DFT results

Task: estimate the DFT (r2SCAN) result for ZnSnF₆ (R3̄).
Answer: hull distance 0.0 meV atom⁻¹, cohesive energy (E_coh) 3.94 eV atom⁻¹, ρ_calc 4.66 g/cm³ and ΔE_f with SOC -2.685 eV atom⁻¹

Task: estimate the a Pourbaix diagram (r2SCAN+U, with tabulated energies of ions and oxides) result for Sr₁₆Ni₁₅MnO₄₈ (Cm) (pH: 7).
Answer: energy above the Pourbaix hull at pH = 7 and E = 1.23 V 0.25 eV atom⁻¹, fraction of atoms, not counting oxygen and hydrogen, that pass into solution or the gas phase at pH 7 and a potential of 1.23 V 97 % and volume of oxygen-bearing solid decomposition products relative to the original volume at 1.23 V and pH 7 0.0

Task: estimate the HSE06 + SOC result for the interface of Zn₀.₇₅Mg₀.₂₅S₀.₀₆₂₅Te₀.₉₃₇₅ with InAs on InAs(110) (remark: this method failed a lab check: barrier for electrons).
Answer: conduction band offset ΔE_c (positive if lower in the first layer) -1.507 eV

Q: What does r2SCAN+rVV10 give for P4/mmm TiAl(101) on top of Fm3̄m Ni(111)?
A: The ideal work of separation is 4.74 J/m2, the minimum distance across the interface d_min is 2.27 Å and the work function difference (film minus the substrate) is -0.540 eV.

Task: estimate the DFT (r2SCAN) result for CaCu₂Al₂ (I4/mmm).
Answer: B_0 78 GPa

Task: estimate the DFT (r2SCAN) result for Ca2PtP (Amm2).
Answer: unscreened Drude plasma frequency ħω_p 2.77 eV, lowest unscreened intraband plasma energy over electric-field directions 2.26 eV, position of the lowest plasmon resonance 12.99 eV, solar absorptance at zero transmittance 62 %, visible light transmittance of a 10 nm film 38 % and width of the energy range where the principal components of Re ε differ in sign 0.00 eV

Task: estimate the DFT (r2SCAN) result for MnCo4Ge6 (I-42m).
Answer: magnitude of the Co quadrupole coupling constant 27.3 MHz and highest nuclear quadrupole resonance frequency of cobalt 5.82 MHz

Q: What does DFT (r2SCAN) give for ordered Mg₀.₅Zn₀.₅Co₂S₄ (F4̄3m) (remark: signs depend on the cell's orientation)?
A: The ionic contribution to the clamped EO tensor element r41 is -0.17 pm/V.

Task: estimate the r2SCAN+U result for CsFeMo₂O₈ (P3̄).
Answer: Weiss temperature θ_W -13 K

Task: estimate the DFT (r2SCAN) result for ScAuGa (P6̄m2).
Answer: real permittivity ε′ at 633 nm -0.33 and absorptive part ε_2 of the complex permittivity for 633 nm light 20

Task: estimate the DFT (r2SCAN) result for Rb₄Mg₂PbSn (Amm2).
Answer: nearest-neighbour Mg–Sn distance 2.79 Å, nearest-neighbour Mg–Pb distance 2.83 Å, nearest-neighbour spacing d(Rb–Rb) 3.91 Å and nearest-neighbour Rb–Sn distance 3.95 Å

Q: What does DFT-PBEsol give for Zr₆PtBiSb (P6̄)?
A: The B_0 is 124 GPa.

Q: What does rev-vdW-DF2 give for AgAuB₂O₄ (C2)?
A: The average volume per atom is 13 Å³ per atom.

Task: estimate the r2SCAN+U result for CsLiNpBr₅ (C2/c).
Answer: formation energy per atom -1.9 eV atom⁻¹

Task: estimate the r2SCAN + SOC result for electrons in C8H10K2N2Zn (C2/c).
Answer: Seebeck coefficient S at T = 300 K and doping concentration 1e+18 cm⁻³ -695 μV/K, Seebeck coefficient S at T = 300 K and doping concentration 1e+19 cm⁻³ -496 μV/K, Seebeck coefficient S at T = 300 K and doping concentration 1e+20 cm⁻³ -298 μV/K and Seebeck coefficient S at T = 300 K and doping concentration 1e+21 cm⁻³ -96 μV/K

Task: estimate the r2SCAN+U shifted to the HSE06 gap result for Ba₂CaV₂Si₄O₁₄ (P1).
Answer: refractive index in the long-wavelength limit 1.72, high-frequency dielectric constant ε_∞ 2.96, index of refraction n for 589 nm light 1.74, birefringence Δn at long wavelengths 0.082, birefringence at 589 nm 0.090 and Abbe number V_d 47

Q: What does hybrid DFT (HSE06) give for the Sr₉Cu₂Zn₄O₁₄(201̄) surface (C2/m) (outermost layer O, subsurface O and Sr, from the bulk band edges)?
A: The VBM depth below vacuum is 5.6 eV.

Task: estimate the DFT (r2SCAN) result for SrRuSi₃ (I4mm).
Answer: theoretical E_gap 0.0 eV

Q: What does hybrid DFT (HSE06) give for the O self-interstitial (Oᵢ) in rutile HfO₂?
A: The (0/2-) level relative to the valence band maximum is 2.29 eV and the (0/2-) level's depth below the conduction band minimum is 3.34 eV.

Q: What does B3LYP give for Be₃Mn₄Si₃O₁₂S (P4̄3n)?
A: The theoretical smallest direct band-gap energy E_g,dir is 5.02 eV.

Task: estimate the DFT (r2SCAN) result for Mg₂B₂₄C (P4̄n2).
Answer: maximum longitudinal piezoelectric stress coefficient 0.69 C/m2, maximum longitudinal piezoelectric coefficient d_33* 1.7 pC/N, max. shear d coefficient 3.2 pC/N, absolute hydrostatic piezoelectric constant d_h 0.0 pC/N, maximum g_33 over all directions 18.2 mV m/N and largest squared thickness coupling factor 1.1 %

Task: estimate the r2SCAN + SOC result for p-type carriers in ZnGa₂S₄ (P4̄2m).
Answer: Seebeck coefficient S at T = 600 K and doping concentration 1e+18 cm⁻³ 748 μV/K, Seebeck coefficient S at T = 600 K and doping concentration 1e+19 cm⁻³ 550 μV/K, Seebeck coefficient S at T = 600 K and doping concentration 1e+20 cm⁻³ 354 μV/K and Seebeck coefficient S at T = 600 K and doping concentration 1e+21 cm⁻³ 176 μV/K

Q: What does r2SCAN with HSE06 band edges give for W on Ta's site in CsBa2Ta3O10 (P4/mmm) (site 2h at 0.5 0.5 0.21) (remark: further charges may be stable)?
A: The zero-phonon line for hole capture in charge state 0 is 2.93 eV, the Franck–Condon shift for hole capture at charge 0 is 0.98 eV, the mean energy of the phonons coupled to hole capture by a centre of charge 0 is 83 meV, the HR factor S, lower limit (h⁺ capture, charge state 0) is 11.8, the classical nonradiative hole-trapping barrier (defect charge 0 before capture) is 0.97 eV and the vertical emission energy for radiative hole capture by the 0 state is 1.95 eV.

Q: What does r2SCAN+rVV10 give for Ba2HfS4 (I4/mmm)?
A: The hull distance is 1 meV atom⁻¹, the cohesive energy (E_coh) is 5.61 eV atom⁻¹, the ρ_calc is 5.06 g/cm³ and the ΔE_f with SOC is -2.259 eV atom⁻¹.

Q: What does hybrid DFT (HSE06) give for Ga₃B₂Bi₅ (I4̄m2)?
A: The theoretical E_gap is 0.0 eV.

Q: What does DFT (r2SCAN) give for the YAu₂(101) surface (I4/mmm) (outermost layer Au, subsurface Y)?
A: The outward relaxation of surface Au atoms relative to the slab center is -0.14 Å.

Q: What does r2SCAN shifted to the HSE06 gap give for K₃Lu(BO₃)₂ (Pnnm)?
A: The index of refraction along a at a wavelength of 589 nm is 1.63, the refractive index n along [010] at λ = 589 nm is 1.66 and the refractive index n_c at 589 nm is 1.67.

Q: What does DFT (LDA) give for ordered Cd₀.₇₅Zn₀.₂₅Se₀.₇₅Te₀.₂₅ (P3m1)?
A: The average volume per atom is 27 Å³ per atom.

Task: estimate the DFT (r2SCAN) result for K4PbO4 (P-1).
Answer: shear modulus G 14.0 GPa, Young's modulus (Y) 37.0 GPa, Poisson ratio 0.33, ρ_calc 3.79 g/cm³, bulk modulus B 34.4 GPa and universal anisotropic index 0.46

Q: What does DFT (r2SCAN) give for Y₄ZnBi (F4̄3m)?
A: The magnetization is 0.098 T and the spin polarization at the Fermi level is 59 %.

Q: What does DFT (r2SCAN) give for a randomly mixed alloy of RhAl₁₋ₓZnₓ (x = 0.267) (Pm3̄m)?
A: The average volume per atom is 13 Å³ per atom.

Q: What does r2SCAN+rVV10 give for C11H12F6 (P-1)?
A: The theoretical E_gap is 3.9 eV.